Computed values

HSE predicts that Y2CSe (P63/mmc) has a calculated min. direct gap of 1.01 eV and a calculated band gap with SOC of 0.43 eV.
G0W0 from PBE gives rhombohedral Tl3AsSe3 (R3m) (at the r2SCAN+rVV10 geometry) a calculated min. direct gap of 1.21 eV. Experimentally, it has a band gap of 1.3 eV.
HSE gives orthorhombic FrPu2Cl7 (Cmmm) a calculated min. direct gap of 3.55 eV.
HSE predicts that monoclinic Au(HF2)F4 (C2) has a calculated min. direct gap of 3.68 eV, a calculated band gap with SOC of 3.59 eV and a calculated direct gap Eg,dir with spin-orbit coupling included of 3.66 eV.
HSE predicts that CsTlO2 (R-3m) has a calculated min. direct gap of 2.28 eV, a calculated band gap with SOC of 2.09 eV and a calculated direct gap Eg,dir with spin-orbit coupling included of 2.24 eV.
r²SCAN predicts that La2SiO5 (P21/c) has a calculated min. direct gap of 5.15 eV.
r2SCAN+U gives Cu3VO4 (Cm) a calculated min. direct gap of 1.71 eV. In the lab, Cu3VO4 (I-42m) shows an optical gap of 1.17 eV (roughly, at an unstated temperature, by diffuse reflectance, on a powder).
HSE predicts that cubic Tl2CuInF6 (Fm-3m) has a calculated min. direct gap of 2.21 eV, a calculated band gap with SOC of 2.05 eV and a calculated direct gap Eg,dir with spin-orbit coupling included of 2.05 eV.
HSE predicts that monoclinic Rb2NbI6 (C2/m) has a calculated min. direct gap of 1.31 eV.
HSE predicts that beta-NaFeO2-type ZnGeN2 has a calculated min. direct gap of 3.28 eV. As measured, it has a band gap of 3.2 eV.
HSE gives Ca2(SO4)(OH)2 (C2/c) a calculated min. direct gap of 7.25 eV and a calculated band gap with SOC of 7.07 eV.
HSE gives monoclinic Ba2PrNbO6 (P21/c) (remark: 4f levels left out) a calculated min. direct gap of 4.59 eV.
HSE gives anatase-type ZrO2 (I41/amd) a calculated min. direct gap of 5.78 eV and a calculated band gap with SOC of 5.55 eV. Experiment gives ZrO2 (P21/c) a band gap of 5.5 eV. Experiment gives ZrO2 (monoclinic, P21/c) a smallest direct gap of 5.3 eV (electron energy loss spectroscopy).
HSE gives monoclinic NiP2 (C2/c) (at the r²SCAN equilibrium geometry) a calculated min. direct gap of 1.50 eV. In experiments on NiP2 (C2/c), the band gap is 0.5 eV (monoclinic, polycrystal, thermal gap extrapolated to 0 K, resistivity vs temperature).
r2SCAN+rVV10 predicts that RbBe2InCl6 (C2/c) has a calculated min. direct gap of 4.03 eV.
HSE predicts that monoclinic La4N2Se2S (C2/m) has a calculated min. direct gap of 1.64 eV and a calculated band gap with SOC of 1.62 eV.